Simulation summary

Formula, Symmetry, Case, Method, Remark, Result, lab value
FrOsF6, R-3, "neutral Li interstitial, 24-atom cell, from the pure elements", DFT-HSE06, doubtful: it includes the strain energy of another functional's geometry, formation enthalpy -2.24 eV, -
Y3RhPt2GaSn2, Amm2, -, DFT-r2SCAN, -, ε1 at 633 nm 11; Im(ε) at 633 nm 17, -
a-GeSbTe (atomic ratio Ge:Sb:Te = 13:6:81), -, -, r2SCAN+rVV10, a learned potential made the glass, density ρ 5.629 g/cm^3; Young's modulus 19.872 GPa; average coordination number Z 2.513; avg. bond length 2.782 Å; formation energy 0.082 eV per atom, -
BiCdIrO6, P-31c, -, DFT-r2SCAN, -, calculated direct band gap 0.45 eV; calculated fundamental gap including spin–orbit effects 0.12 eV, -
Co3Ni4B3, P63mc, -, DFT-r2SCAN, -, density ρ 8.20 g/cm^3; energy relative to competing phases 40 meV atom⁻¹; cohesion energy 5.33 eV per atom; D(EF) 0.47 per eV per atom, -
Ru2B3, P6_3/mmc, "point defect Nb_Ru, 1 out of 16", DFT-PBEsol, -, substitution energy E_sub 0.42 eV, -
Ba2BiO4, I4/mmm, -, DFT-r2SCAN, -, n(O 2p) per atom summed over filled states 5.1; mean energy of the filled oxygen 2p states measured from the Fermi level -3.25 eV, -
ZnBe2S3, Fdd2, -, DFT-r2SCAN, without LO-TO splitting, ω_max(Γ) 609 cm-1, -
α2-Ti3Al(10-10) contact on monoclinic lithium orthotantalate (001), -, -, r2SCAN+rVV10 with HSE06 band edges, this method failed a lab check: a barrier's change between two metals on one substrate, n-type Schottky barrier height 1.43 eV; p-type Schottky barrier height 4.72 eV, -
Y3Pt12Zn, P4/mmm, -, DFT-r2SCAN, -, imaginary part of the interband dielectric function at 3 eV 16; imaginary part of the interband dielectric function at 5 eV 10, -
BaNbSbO6, P-31c, point defect Va_O, r2SCAN with HSE06 band edges, further charges may be stable, (2+/0) transition level above the valence band 2.41 eV; (2+/0) transition level below the conduction band 1.79 eV, -
CsZn4P3, P4/mmm, +2.4% uniaxial strain along [001], DFT-PBEsol, -, volume per atom 21.0 Å3/atom, "unstrained CsZn4P3 (P4/mmm): volume = 21.56 Å³/atom (200 K, diffraction)"